Compound	Space group	Case	Functional	Result	experimental value
pyrargyrite silver orthothioantimonite	-	-	HSE06	electronic dielectric constant 7.18; optical refractive index 2.68; birefringence magnitude 0.182; reflectivity below the band gap 0.208; electronic dipole polarizability 25.7 Å³ per formula unit	refractive index 3.1 (pyrargyrite, at 589 nm), size of the birefringence 0.2 (pyrargyrite, single crystal, at 589 nm)
MgNb2N4	Ima2	-	r2SCAN+rVV10	calculated density 5.14 g/cc; signed distance to the hull of all other phases (positive above) 78 meV atom⁻¹; E$_{coh}$ 6.11 eV/atom	-
tetragonal InGaS$_2$	#140	mobile holes (h⁺)	HSE06+SOC	maximum power factor divided by relaxation time at 300 K 17 ×10¹⁰ W/(m K² s); maximum power factor divided by relaxation time at 600 K 50 ×10¹⁰ W/(m K² s); maximum power factor divided by relaxation time at 900 K 79 ×10¹⁰ W/(m K² s)	-
FeV(BO3)2	R-3	start: r²SCAN	G₀W₀@r2SCAN	CBM exchange splitting ΔE$_{ex}$ (G₀W₀/r²SCAN) 1.64 eV; energy separation between the spin-up and spin-down valence band maxima in single-shot GW starting from r2SCAN 1.72 eV	-
tetragonal Ti$_2$Mn$_2$Ir$_2$ZnAl	#115	-	r²SCAN	EFG asymmetry (Mn) 0.98; Mn NQCC (absolute value) 4.09 MHz; max. NQR freq. (Mn) 1.09 MHz; zz component of the Zn electric-field-gradient tensor in its principal axis system -0.46 ×10²¹ V/m²; EFG asymmetry (Zn) 0.24	-
tetragonal bismuth copper selenium oxide (BiCuOSe)	#129	Se 3d5/2 core level	HSE06	binding energy with respect to the top of the valence band 52.89 eV	-
orthorhombic KAuCO$_3$	#73	-	r²SCAN	energy above the convex hull 0.0 meV atom⁻¹; E$_{coh}$ 4.76 eV/atom; calculated density 5.66 g/cc; spin-orbit-corrected formation energy per atom -1.350 eV/atom	-
NiSbAs	Pmn21	-	r²SCAN	DOS(E$_F$) (with SOC) 0.41 per eV per atom	-
gallium β-alumina (GaAl$_{11}$O$_{17}$)	-	-	r²SCAN	net magnetic moment μ 0.00 μB/atom	-
orthorhombic Sc$_2$CoZn	#63	-	r²SCAN	mean imaginary part of the interband dielectric function from 800 to 2500 nm 23	-
beta-CoGa	-	-	PBEsol+DMFT	largest persistent d-electron local moment in the paramagnet 0.211 Bohr magnetons; maximum short-time (τ = 0) d-shell moment 1.370 Bohr magnetons; mass enhancement factor 1.484	-
tetragonal Ag$_2$TeF$_6$	#136	-	r²SCAN	electron effective mass for density of states calculations 5.2 m₀; effective conduction band density of states (300 K) 3e+20 per cm³; splitting between the lowest and second-lowest conduction bands 0.00 eV; m$_h$* 2.4 m₀; hole DOS mass m$_{dh}$ 5.6 m₀; VB effective density of states at 300 K 3.3e+20 per cm³	-
La3Ta2N6	I4/mmm	-	r²SCAN	bulk elastic modulus 172 GPa	-
tetragonal Ca$_2$InGe$_2$	#127	-	r²SCAN	g(E$_F$) 0.39 per eV per atom	-
triclinic TcCl$_2$F$_5$	#2	-	r2SCAN+rVV10	energy above the convex hull 31 meV atom⁻¹; E$_{coh}$ 3.43 eV/atom; calculated density 2.92 g/cc	-
La5P4Te	Immm	-	r2SCAN+rVV10	imaginary part of the interband dielectric function at 3 eV 7.7; imaginary part of the interband dielectric function at 5 eV 7.5	-
monoclinic Y(OH)$_2$F	#11	-	HSE06	calculated electronic band gap 6.50 eV	-
orthorhombic strontium magnesium tetrafluoride (SrMgF$_4$)	#36	electrons in the conduction band	HSE06+SOC	maximum power factor divided by relaxation time at 300 K 3.1 ×10¹⁰ W/(m K² s); maximum power factor divided by relaxation time at 600 K 8.7 ×10¹⁰ W/(m K² s); maximum power factor divided by relaxation time at 900 K 16 ×10¹⁰ W/(m K² s)	-
Y3IrC4	C2/m	-	r²SCAN	DOS(E$_F$) (with SOC) 0.24 per eV per atom; cohesive energy per atom with spin-orbit coupling (SOC) 6.57 eV/atom	-
trigonal Hf$_2$TiHg$_3$B$_4$	#164	-	PBEsol	calculated density 12.68 g/cc; signed distance to the hull of all other phases (positive above) 8 meV atom⁻¹; electronic density of states at the Fermi level N(E$_F$) 0.27 per eV per atom	-
2H delafossite silver aluminum oxide	-	-	r2SCAN+D3(BJ)	volume per atom 10.9 Å^3/atom	volume 11.09 Å³/atom (diffraction)
tetragonal Sr$_2$GaO$_3$Cl	#129	-	r²SCAN	zz component of the Ga electric-field-gradient tensor in its principal axis system 1.31 ×10²¹ V/m²; EFG asymmetry (Ga) 0.00; Ga NQCC (absolute value) 5.40 MHz; max. NQR freq. (Ga) 2.70 MHz; zz component of the Cl electric-field-gradient tensor in its principal axis system 0.28 ×10²¹ V/m²; EFG asymmetry (Cl) 0.00	-
MgMoTeO6	P21212	interstitial H	r2SCAN+rVV10 with HSE06 band edges	emission bandwidth at 300 K for hole capture by a center of charge 0 0.71 eV	-
CdI2-type nickel(IV) oxide	-	-	PBEsol+DMFT	largest persistent d-electron local moment in the paramagnet 0.044 Bohr magnetons; maximum short-time (τ = 0) d-shell moment 1.198 Bohr magnetons	-
tetragonal Fe$_4$CoSb$_4$	#87	-	MACE-MPA-0 (machine-learned potential)	heat of formation 0.03 eV/atom	-
K2PbZrTe4	P2/m	-	HSE06	calculated lowest direct bandgap 0.85 eV; calculated band gap including spin-orbit coupling 0.56 eV; calculated smallest direct gap including spin–orbit coupling (SOC) 0.69 eV	-
triclinic Tl$_2$SiSe$_3$	#2	mobile holes (h⁺)	r2SCAN+SOC	Seebeck coefficient (1e+18 cm⁻³ doping, 900 K) 707 μV/K; Seebeck coefficient (1e+19 cm⁻³ doping, 900 K) 509 μV/K; Seebeck coefficient (1e+20 cm⁻³ doping, 900 K) 313 μV/K; Seebeck coefficient (1e+21 cm⁻³ doping, 900 K) 131 μV/K	-
In2Te3	C2/m	-	r2SCAN+rVV10	bulk/shear modulus ratio 3.75; longitudinal sound velocity 2.16 km/s; v$_t$ 0.96 km/s; Debye sound velocity v$_D$ 1.08 km/s; Debye characteristic temperature 98 K; minimum lattice thermal conductivity 0.21 W/m·K	In2Te3 (F-43m): longitudinal speed of sound 2.56 km/s, Debye temperature 159 K (from elastic constants, from sound velocity)
orthorhombic HgCdTeS	#24	-	r2SCAN+rVV10	heat of formation -0.40 eV/atom	-
tetragonal Rb$_5$AuI$_4$	#139	-	PBEsol	heat of formation -1.32 eV/atom	-
orthorhombic C$_{15}$H$_{11}$NS	#36	-	r2SCAN+rVV10	volume per atom 9.9 Å^3/atom	-
Na3POSe3	Cmc21	-	r²SCAN	heat of formation -1.28 eV/atom	-